Calculated properties

CuPd<sub>2</sub>Mg<sub>6</sub> in P-3m1, No. 164 / r2SCAN / states at the Fermi level: 0.34 per eV per atom
Zn<sub>2</sub>CuSr<sub>2</sub> in C2/m, No. 12 / r2SCAN / permittivity at 633 nm (ε1): -10 / permittivity at 633 nm (ε2): 9.3
Nb5Ge3 in I4/mcm / r2SCAN / superconducting gap: 0.090 meV / London penetration depth: 63 nm / coherence length: 760 nm / Sommerfeld coefficient with phonon enhancement: 11 mJ/(K² mol of formula units) / states of both spins at Fermi level: 0.42 per eV per atom / plasma energy: 3.7 eV
RuCrAcO<sub>6</sub> in C2, No. 5 / r2SCAN+U / distance to the next valence band of its spin: 0.43 eV
CaYSe2F in P4/nmm / r2SCAN / shear modulus: 15.1 GPa / Young's modulus: 41.9 GPa / Poisson ratio: 0.39 / density: 4.46 g/cm³ / hydrostatic bulk modulus: 62.6 GPa / universal anisotropy index: 18
IrRh<sub>4</sub>Mo in Cmmm, No. 65 / r2SCAN / interband ε2 (3 eV): 25 / interband ε2 (5 eV): 5.5
CrCoO<sub>4</sub> in Cmcm, No. 63 / r2SCAN+U / volume: 11.9 Å³ per atom [experimental value: volume 11.92 Å³/atom (diffraction)]
BaCe(PO4)2 in C2/c / HSE06 / calculated band gap: 3.11 eV